DFT results

Task: estimate the PBEsol result for intermetallic BaIn3Bi (Fmm2).
Answer: density of states within about 0.4 eV of the Fermi level 0.462 states/eV per atom

Task: estimate the PBEsol result for a neutral europium-site vacancy in europium stannate pyrochlore (cell size N_atoms = 44).
Answer: density of states within about 0.4 eV of the Fermi level 0.764 states/eV per atom, spin polarisation near the Fermi level 90.40 %, net spin moment of the cell 39 μB and largest spin moment on one atom 6.008 μB

Q: What does TM give for a neutral titanium-site vacancy (site 1 of 2) in titanium gallium aluminum nitride (Ti4GaAlN2) (P-6m2) (cell size N_atoms = 32)?
A: The density of states within about 0.4 eV of the Fermi level is 0.423 states/eV per atom.

Task: estimate the LDA result for W2Pb2S5Se3 (P3m1) (at 2 GPa).
Answer: density of states within about 0.4 eV of the Fermi level 0.443 states/eV per atom

Task: estimate the BEEF-vdW result for Nb2WMoCo8 (P3m1) (remark: doubtful: a missing or small moment may come from starting with too little spin, or none).
Answer: density of states within about 0.4 eV of the Fermi level 1.624 states/eV per atom

Task: estimate the optB88-vdW result for intermetallic CaPd4In2 (P42/mnm).
Answer: density of states within about 0.4 eV of the Fermi level 0.463 states/eV per atom

Task: estimate the HISS result for calcium magnesium rhodium carbide (CaMgRh2C2) (Fmmm) (fixed CaMgRh2N2 cell).
Answer: density of states within about 0.4 eV of the Fermi level 0.248 states/eV per atom

Task: estimate the PBEsol result for intermetallic Ta2IrAl3 (P63/mmc).
Answer: density of states within about 0.4 eV of the Fermi level 0.539 states/eV per atom

Q: What does PBEsol give for Si3C2Ge (Cm)?
A: The density of states within about 0.4 eV of the Fermi level is 0.182 states/eV per atom and the highest zone-centre vibration of the computed cell is 879.0 cm⁻¹.

Q: What does HISS give for calcium palladium tin silicide (CaPd2SnSi) (I4mm) (remark: doubtful: it relaxed to a cell whose proportions differ from the given one's by over 8%)?
A: The density of states within about 0.4 eV of the Fermi level is 0.375 states/eV per atom.

Q: What does r²SCAN+rVV10 give for Ni4SeO3 (I-42m)?
A: The density of states within about 0.4 eV of the Fermi level is 0.442 states/eV per atom and the energy of mixing from NiO and NiSe in the P42/mmc structure is 216.6 meV/atom.

Task: estimate the TASK result for Mg2HgO3 (P4/nmm).
Answer: density of states within about 0.4 eV of the Fermi level 0.057 states/eV per atom

Q: What does PBEsol give for a neutral Ti vacancy (15-fold site) in Ti3Fe (Cmcm) (24-atom cell)?
A: The density of states within about 0.4 eV of the Fermi level is 1.277 states/eV per atom.

In the lab, BaMn2Ge2 (I4/mmm) shows an ordered moment of 3.66 μB (for Mn, 2 K, neutron powder diffraction).
Task: estimate the rVV10 result for barium manganese germanide (BaMn2Ge2) (I4/mmm) (↑↓↑↓ spin stacking of (100) planes).
Answer: density of states within about 0.4 eV of the Fermi level 0.691 states/eV per atom and largest spin moment on one atom 2.795 μB

Task: estimate the r²SCAN result for Li4Ti4Pt4Al3Ga (I4mm).
Answer: density of states within about 0.4 eV of the Fermi level 0.456 states/eV per atom

Q: What does rev-vdW-DF2 give for TiMoSe2Te2 (C2/m)?
A: The density of states within about 0.4 eV of the Fermi level is 0.720 states/eV per atom.

Task: estimate the N12 result for an antimony atom occupying a silicon lattice site in LaCu2GeSi (I4mm) (1/5 substitution).
Answer: density of states within about 0.4 eV of the Fermi level 0.277 states/eV per atom

Task: estimate the HSE06 result for intermetallic NiCu2Al2 (R3m).
Answer: density of states within about 0.4 eV of the Fermi level 0.328 states/eV per atom

Task: estimate the HSE03 result for intermetallic Fe9Al2In10 (C2).
Answer: density of states within about 0.4 eV of the Fermi level 0.268 states/eV per atom, spin polarisation near the Fermi level -9.65 % and largest spin moment on one atom 2.960 μB

Q: What does LDA give for tetragonal yttrium disilicide?
A: The density of states within about 0.4 eV of the Fermi level is 0.442 states/eV per atom.

Q: What does r²SCAN give for a neutral Ce vacancy in CeCo3B2 (P6/mmm) (36-atom cell) (remark: doubtful)?
A: The density of states within about 0.4 eV of the Fermi level is 0.698 states/eV per atom.

When YMn6Ge6 (P6/mmm) is measured, the ordered moment is 1.98 μB (for Mn, 2 K, neutron diffraction).
Task: estimate the PBEsol+SOC result for yttrium manganese germanide (YMn6Ge6) (P6/mmm).
Answer: density of states within about 0.4 eV of the Fermi level 0.568 states/eV per atom, largest spin moment on one atom 2.071 μB and largest orbital moment on one atom, in size 0.024 μB

Task: estimate the PBEsol result for LaRuGeSi2 (Fmm2).
Answer: density of states within about 0.4 eV of the Fermi level 0.376 states/eV per atom

Q: What does LDA give for Sc2Ag2Cu2InGa (P-4m2) (1/1 superlattice)?
A: The density of states within about 0.4 eV of the Fermi level is 0.365 states/eV per atom.

Q: What does MGGAC give for titanium tin platinum telluride (Ti2SnPtTe8) (P2/m)?
A: The density of states within about 0.4 eV of the Fermi level is 0.396 states/eV per atom.

Q: What does SCAN give for TaBi2PO10 (Fmmm) (8 GPa)?
A: The density of states within about 0.4 eV of the Fermi level is 0.250 states/eV per atom.

Task: estimate the r²SCAN result for AuIn (P63/mmc).
Answer: density of states within about 0.4 eV of the Fermi level 0.392 states/eV per atom

Task: estimate the TPSS result for a vanadium atom occupying a molybdenum lattice site in intermetallic NbMoCr4 (F-43m) (1/4 substitution).
Answer: density of states within about 0.4 eV of the Fermi level 1.260 states/eV per atom

Q: What does WC give for Mn2Pd3Cu (P4/mmm)?
A: The density of states within about 0.4 eV of the Fermi level is 0.434 states/eV per atom and the largest spin moment on one atom is 3.838 μB.

Q: What does TM give for tantalum aluminum silicide (TaAlSi) (Pmn21) (2/2 superlattice)?
A: The density of states within about 0.4 eV of the Fermi level is 0.336 states/eV per atom.

Q: What does rMS-RPBEl give for I substituting for Te (site 1 of 2) in Y4SnPTe2 (P2/m) (1 in 8)?
A: The density of states within about 0.4 eV of the Fermi level is 0.341 states/eV per atom.

Q: What does r²SCAN+SOC give for yttrium rhodium aluminum germanide (YRhAl4Ge2) (R-3m)?
A: The density of states within about 0.4 eV of the Fermi level is 0.243 states/eV per atom.